formula	space group	system	method	remark	result	measured
A15 Mo3Si	-	T = 300 K	r²SCAN	-	phonon frequency below which 50% of the heat is carried 102 1/cm; phonon frequency below which 90% of the heat is carried 242 1/cm	-
Tl8Pb	No. 139	-	r²SCAN	-	wavelength at the reflectance minimum 560 nm; reflectance at the dip 72 %	-
ZrVGe	No. 129	-	r²SCAN	-	L* 78; CIELAB a* 1; CIE 1976 b* coordinate 1; colour coordinate C* (CIELAB) 1	-
AcGeMoO6	No. 149	-	r2SCAN+U shifted to the HSE06 gap	-	theoretical optical absorption onset relative to Eg 0.25 eV; E_onset (direct absorption, α = 10/μm) 3.61 eV; coefficient of direct absorption for 589 nm light 0.25 per μm; maximum theoretical PV efficiency for a 0.5-micrometer-thick absorber (direct absorption only) 12.4 %	-
SrLa3Ir	Imma	-	r²SCAN	-	width of the photon-energy range with hyperbolic dispersion 0.00 eV; ⟨ε2^inter⟩ (800–2500 nm) 35	-
NiV2O6	P2/m	pH: 7	a Pourbaix diagram (r2SCAN+U, with tabulated energies of ions and oxides)	-	Pourbaix decomposition energy at pH 7 and 1.23 V 0.07 eV atom⁻¹; fraction of non-O, non-H atoms dissolved or released as gas at pH 7 and 1.23 V 53 %; volume of O-bearing solid corrosion products normalized to the volume of material consumed (pH 7, 1.23 V) 0.4	-
PuO(AsO4)	No. 15	-	r²SCAN	-	E_f -2.13 eV atom⁻¹	-
K2Mg2InCl7	No. 139	-	r2SCAN+rVV10	-	volume 25.5 Å³/atom	-
YbRu3B2	No. 191	(11-20) slab, terminated by a half layer of Ru, with YbRuB2 beneath	r²SCAN	-	workfunction 3.93 eV	-
interface between ScSi and Si (111), with F segregation	-	-	r²SCAN	-	γ_int -0.45 J/m2	-
Te4I	No. 166	-	rev-vdW-DF2	-	calculated density 6.30 g/cm^3; signed distance to the hull of all other phases (positive above) 112 meV per atom; Fermi-level density of states 0.72 per eV per atom	-
Sc8CoAu2	No. 12	-	r²SCAN	-	average Bader volume of Sc 14.0 Å^3; average Bader volume of Co 38.9 Å^3; average Bader volume of Au 39.7 Å^3	-
AgAu2Sc6Ga3O15	No. 187	-	HSE	-	theoretical band-gap energy (incl. SOC) 2.50 eV	-
MgIr2Ga	No. 123	-	r²SCAN	-	free-carrier plasma frequency 6.76 eV; root mean square (RMS) electron velocity on the Fermi surface 10.5 ×10⁵ m/s; figure of merit ρ0λ 11.5 ×10⁻¹⁶ Ω m²; minimum plasma frequency 6.33 eV; ωp,max 6.96 eV; resistivity scaling figure of merit ρλ for the best axis 10.8 ×10⁻¹⁶ Ω m²	-
Y5SeS5	C2/m	-	r²SCAN	-	E_f -2.30 eV atom⁻¹	-
CuNiO2	No. 12	-	HSE	-	theoretical band-gap energy 3.10 eV	CuNiO2 (phase not stated): band gap = 2.4 eV (sol-gel film on p-Si)
Sn2SiC	P3m1	+1% uniaxial strain along [0001]	LDA	-	lowest zone-center optical phonon frequency (negative if imaginary) 63.34 1/cm	-
Mg5Pd10Si16	No. 216	(110) slab, Mg3Pd4Si4-terminated, with 4 Si beneath	r²SCAN	-	workfunction 4.51 eV	-
NaMnO4	No. 14	-	r²SCAN	-	C11 30.7 GPa; C12 18.3 GPa; C13 15.7 GPa; C22 31.5 GPa; C23 14.8 GPa; C33 58.4 GPa	-
Er3CoGaS7	No. 173	-	HSE	4f levels left out	theoretical band-gap energy 1.81 eV	-
Ge(SeO3)2	Pa-3	Al on Ge's site	r2SCAN with HSE06 band edges	-	luminescence band width at 300 K for capture of an electron by the defect with charge 0 0.68 eV	-
AuSO4	P-1	-	r2SCAN+rVV10	-	constant-volume specific heat (Cv, 298 K) 0.338 J/(g K)	-
Ba (110)/Nb-ended Nb2AlC (0001)	-	-	r2SCAN+rVV10	-	ideal work of separation 1.92 J/m2; work of adhesion (lesser of the work of separation and twice the metal surface energy) 0.80 J/m2; angle of contact 0 °; interfacial distance 2.99 Å	-
CaNiIn	Pnma	-	r²SCAN	-	Ni quadrupolar coupling magnitude 6.17 MHz; highest nuclear quadrupole resonance frequency of nickel 3.14 MHz; Vzz(In) 8.62 ×10²¹ V/m²; indium electric field gradient (EFG) asymmetry parameter 0.21; In quadrupolar coupling magnitude 161 MHz; highest nuclear quadrupole resonance frequency of indium 26.7 MHz	-